r2SCAN predicts that TiRh₄Al₃ (space group P4/mmm) has a shear modulus of 73.4 GPa, a Young's modulus of 198 GPa, a Poisson's ratio of 0.35, a mass per unit volume of 8.24 g/cm^3, a B of 213 GPa and a universal anisotropy index A^U of 1.5.
r²SCAN shifted to the HSE06 gap gives orthorhombic Ca₂Sn a refractive index na at 589 nm of 4.33, a refractive index for 589 nm light polarised parallel to the b-axis of 3.65 and a refractive index along the c axis at 589 nm of 5.10.
TPSSh gives Ta incorporated on the vanadium sublattice (Ta_V) in alpha-V₂O₅ (space group Pmmn) (1 in 8) a calculated max. energy gap near EF of 2.569 eV and a calculated ε(lowest unoccupied) − ε(highest occupied) of 2.569 eV. In experiments on undoped V2O5 (Pmmn), the optical gap is 2.31 eV (powder, diffuse reflectance).
r²SCAN+U gives KNiAsO₄ (space group R3̄) a heat capacity per unit mass at constant volume and 298 K of 0.562 J/g·K.
PBEsol gives Y6AgIn5 (space group Cmmm) a mean atomic volume of 25 Å3/atom.
r²SCAN with HSE06 band edges predicts that Ni on In's site in In2TiO5 (space group Pnma) (site 4c at 0.17 0.25 0.74) has a zero-phonon line (ZPL) for electron capture at q = 0 of 1.95 eV and an average vibrational quantum for electron capture by a centre of charge 0 of 67 meV.
r²SCAN+rVV10 gives C₈H₈I₂NO₂Rh (space group P1̄) an energy above the ground-state hull of 216 meV per atom, a cohesive energy per atom of 4.76 eV atom⁻¹, a mass per unit volume of 2.72 g/cm^3 and a heat of formation with spin-orbit effects included of -0.230 eV atom⁻¹.
r2SCAN predicts that Sc₁₂Co₆Al (space group Im3̄) has a mean Bader basin volume V_Bader of Sc of 13.9 Å³, a mean Bader basin volume V_Bader of Co of 24.0 Å³ and a mean Bader basin volume V_Bader of Al of 39.7 Å³.